DFT results

WCrP2 [Pmc21] by r²SCAN → energy above hull 78 meV/atom, cohesive energy 4.99 eV/atom, states at Fermi level 0.49 per eV per atom, unenhanced Sommerfeld coefficient 4.60 mJ/(mol K²), density 9.01 g/cm³, formation energy with spin-orbit coupling -0.424 eV/atom
SnAu<sub>4</sub>Mg<sub>3</sub> [Im-3m] by r²SCAN → energy above hull 86 meV/atom, cohesive energy 3.18 eV/atom, states at Fermi level 0.29 per eV per atom, unenhanced Sommerfeld coefficient 5.52 mJ/(mol K²), density 11.01 g/cm³, formation energy with spin-orbit coupling -0.427 eV/atom
Sc4AgAu5 [P4/mmm] by r²SCAN → energy above hull 51 meV/atom, cohesive energy 4.35 eV/atom, states at Fermi level 0.50 per eV per atom, unenhanced Sommerfeld coefficient 11.9 mJ/(mol K²), density 11.16 g/cm³, formation energy with spin-orbit coupling -0.767 eV/atom
YScAg [I4mm] by r²SCAN → energy above hull 58 meV/atom, cohesive energy 3.83 eV/atom, states at Fermi level 0.72 per eV per atom, unenhanced Sommerfeld coefficient 5.10 mJ/(mol K²), density 5.52 g/cm³
La4NiSn8 [Pmm2] by r²SCAN → energy above hull 13 meV/atom, cohesive energy 4.28 eV/atom, states at Fermi level 0.37 per eV per atom, unenhanced Sommerfeld coefficient 11.3 mJ/(mol K²), density 7.09 g/cm³, formation energy with spin-orbit coupling -0.711 eV/atom
Sr5Al2Bi [I4/mcm] by r²SCAN → energy above hull 26 meV/atom, cohesive energy 2.78 eV/atom, states at Fermi level 0.41 per eV per atom, unenhanced Sommerfeld coefficient 7.68 mJ/(mol K²), density 3.89 g/cm³, formation energy with spin-orbit coupling -0.464 eV/atom
CsCl-type PdYb by r²SCAN → energy above hull 16 meV/atom, cohesive energy 3.89 eV/atom, states at Fermi level 2.22 per eV per atom, unenhanced Sommerfeld coefficient 10.48 mJ/(mol K²), density 11.15 g/cm³, formation energy with spin-orbit coupling -0.857 eV/atom [measured: Sommerfeld coefficient 220 mJ/(mol K²) (CsCl-type, polycrystal, residual C/T as T approaches 0 K, in magnetically ordered state, approximate, specific heat), formation enthalpy -0.684 eV/atom (Knudsen effusion mass loss and mass spectrometry)]
Al<sub>4</sub>Pt<sub>5</sub>Nb [Pmmm] by r²SCAN → energy above hull 97 meV/atom, cohesive energy 5.85 eV/atom, states at Fermi level 0.40 per eV per atom, unenhanced Sommerfeld coefficient 9.5 mJ/(mol K²), density 13.2 g/cm³, formation energy with spin-orbit coupling -0.905 eV/atom
ZnAu<sub>3</sub>Ti [C2/m] by r²SCAN → energy above hull 78 meV/atom, cohesive energy 3.59 eV/atom, states at Fermi level 0.40 per eV per atom, unenhanced Sommerfeld coefficient 4.70 mJ/(mol K²), density 14.12 g/cm³, formation energy with spin-orbit coupling -0.329 eV/atom
Ti<sub>3</sub>AgSe<sub>6</sub> [R-3] by r²SCAN → energy above hull 21 meV/atom, cohesive energy 4.36 eV/atom, states at Fermi level 0.45 per eV per atom, unenhanced Sommerfeld coefficient 10.7 mJ/(mol K²), density 5.40 g/cm³
Zr2SnN [R-3m] by r²SCAN → energy above hull 116 meV/atom, cohesive energy 6.02 eV/atom, states at Fermi level 0.45 per eV per atom, unenhanced Sommerfeld coefficient 4.20 mJ/(mol K²), density 7.49 g/cm³, formation energy with spin-orbit coupling -1.159 eV/atom
ScGdSi [I4/mmm] by r²SCAN → energy above hull 0.0 meV/atom, cohesive energy 4.97 eV/atom, states at Fermi level 0.45 per eV per atom, unenhanced Sommerfeld coefficient 3.18 mJ/(mol K²), density 5.49 g/cm³